Computed values

Within r²SCANh, Bi5Fe2O12 in No. 1 is found to have a calculated band gap of 1.33 eV.
Within r²SCAN+U, NiNb2O6 in No. 12 (remark: Some of its fitted couplings may be false, so none of these values can be relied on) is found to have a Neel temperature of 25 K, a mean field temperature of 44 K, a Curie Weiss temperature of -32 K, a magnon bandwidth of 13 meV, a fastest magnon speed of 8.2 km/s and a slowest magnon speed of 1.2 km/s. In experiments on NiNb2O6 (Pbcn), the Néel temperature is 6 K (single crystal, magnetic susceptibility).
Within GFN1-xTB (tight binding), zinc-blende SiGe in F-43m (+2.25% uniaxial strain along [110]) is found to have a calculated smallest direct gap of 1.710 eV.
Within HSE06 + spin-orbit coupling, the InAs/In0.375Al0.625As0.3125Sb0.6875 heterojunction, strained to InAs (001) is found to have an electron barrier from the first layer into the second of 1.191 eV, a hole barrier from the first layer into the second of -0.263 eV, a calculated first layer's gap of 0.300 eV and a calculated second layer's gap of 1.227 eV.
The (100) facet of ZrRhSi in No. 62 (outermost layer Zr, subsurface Rh) was studied in r²SCAN, where its tensile surface stress averaged over directions equals -0.9 N/m.
Within r²SCAN, LiCaBiF6 in P-31c is found to have a quadrupole coupling size (Ca) of 1.89 MHz, a highest NQR line (Ca) of 0.405 MHz, a field gradient Vzz (Bi) of -2.82 ×10²¹ V/m², a field gradient's asymmetry (Bi) of 0.00, a quadrupole coupling size (Bi) of 28.8 MHz and a highest NQR line (Bi) of 4.79 MHz.
Within PBEsol, Nb2VGa3F18 in No. 2 is found to have a volume of 16.7 Å³/atom.
Within r²SCAN, La8Ge5Si in No. 82 is found to have an elastic constant (C16) of 0.0 GPa.
Ti6WZn5 in No. 65 was studied in r²SCAN, where its calculated band gap with spin-orbit coupling equals 0.00 eV.
Within r²SCAN, CaHf2Pd9 in No. 123 is found to have an elastic constant (C11) of 230 GPa, an elastic constant (C12) of 123 GPa, an elastic constant (C13) of 116 GPa, an elastic constant (C33) of 221 GPa, an elastic constant (C44) of 82.5 GPa and an elastic constant (C66) of 94.0 GPa.
A H monovacancy (V(H)) in paralaurionite (Pb(OH)Cl) was studied in r²SCAN+rVV10 with HSE06 band edges (remark: further charges may be stable), where its emission width at 300 K (electron capture at charge 0) equals 0.57 eV.
Ba2AgSi in No. 160 was studied in HSE06, where its formation energy equals -0.34 eV/atom.
K2Ni(H2P2O7)2·2H2O in No. 2 was studied in r²SCAN+U, where its magnetisation equals 0.066 T.
Within r²SCAN, ZrTi3C2 in P-3m1 is found to have a hydrostatic bulk modulus of 129 GPa.
AgAlO2 in No. 33 ((001)-plane biaxial strain: -3.6%, cell clamped out of plane) was studied in HSE06, where its calculated band gap equals 2.51 eV. In the lab, AgAlO2 (Pna21) shows an optical gap of 2.95 eV (at an unstated temperature, on a powder).
Within HSE06 + spin-orbit coupling, electrons in ZnGeF6 in R-3 is found to have a highest power factor over relaxation time (300 K) of 3.1 ×10¹⁰ W/(m K² s), a highest power factor over relaxation time (600 K) of 8.5 ×10¹⁰ W/(m K² s) and a highest power factor over relaxation time (900 K) of 15 ×10¹⁰ W/(m K² s).
CdCr2TiO6 in R3 was studied in r²SCAN, where its lowest optical phonon at the zone centre (negative if imaginary) equals 113.5 cm⁻¹.
Within HSE06, the (001) facet of Na2Te2O5 in No. 15 (outermost layer O, subsurface Te, Na, 2 O, O, Te, Na, 2 O, Na, Te, O, 2 O, Na, Te, O and TeO, from the bulk band edges) is found to have a surface ionization energy of 5.93 eV.
Within r²SCAN, amorphous Ni0.73Si0.27 (remark: a learned potential made the glass) is found to have a density of 7.715 g/cm³, a mean coordination of 12.013, a mean bond length of 2.470 Å and a formation energy of -0.349 eV/atom.
Within PBEsol, a neutral Hf monovacancy (V(Hf)) in HfTiN2 in No. 194 (32-atom supercell, referenced to the pure elements) is found to have a formation energy of 4.19 eV.
monolayer PtSe2 supported on PtTe2 was studied in r²SCAN+rVV10, where its unrelaxed work of separation equals 0.278 J/m², its spacing equals 3.374 Å, its work function of the contact equals 4.403 eV and its change of vacuum level on adding the sheet equals 0.259 eV.
lithium niobate-type ZnGeO3 was studied in LDA, where its mean electronic relative permittivity equals 4.696, its long-wavelength refractive index (mean over directions) equals 2.167 and its birefringence (extraordinary less ordinary index) equals -0.018.
a film of Fm-3m CdO(100) on P3121 GeO2(10-11) was studied in r²SCAN+rVV10, where its shortest distance across equals 1.76 Å.
Within HSE06, the (1110) facet of MgHg2Cd2Se5 in No. 119 (outermost layer MgHg2Cd2Se5, subsurface MgHg2Cd2Se5, from the bulk band edges) is found to have a surface electron affinity of 5.04 eV.
Within r²SCAN, SrMg2MoN4 in No. 31 (300 K) is found to have a frequency below which heat is carried (50%) of 52 cm-1 and a frequency below which heat is carried (90%) of 190 cm-1.
NiMnO3 in R3c was studied in r²SCAN+U, where its volume equals 9.4 Å³/atom.
InSbS in C2/m was studied in HSE06 + spin-orbit coupling, where its undoped conductivity over relaxation time (900 K) equals 0.0016 ×10¹⁸ per Ω m s.
Within optB86b-vdW, TiCu4Al in No. 65 is found to have a density of states within about 0.2 eV of the Fermi level of 0.312 states/eV per atom.
Within r²SCAN, BiSc5Se4 in Immm is found to have an interband ε2 (0.5 eV) of 40, an interband ε2 (0.75 eV) of 14, an interband ε2 (1 eV) of 7.0, an interband ε2 (1.25 eV) of 5.6, an interband ε2 (1.5 eV) of 4.6 and an interband ε2 (2 eV) of 4.7.
Within r²SCAN+U, a random solid solution of Zn0.25Fe0.75V2O4 in No. 88 is found to have a mean nearest neighbour distances (Zn–O) of 1.98 Å and a mean nearest neighbour distances (Fe–O) of 2.01 Å.
NaCaTi2W2FeCo3As6 in No. 6 was studied in r²SCAN, where its shear modulus equals 59 GPa and its Young's modulus equals 150 GPa.
La2IrAu3Ga4 in No. 115 was studied in r²SCAN, where its absorption of a small sphere in water (400 to 700 nm) equals 21 μm²/μm³ and its absorption of a small sphere in water (700 to 1350 nm) equals 5.8 μm²/μm³.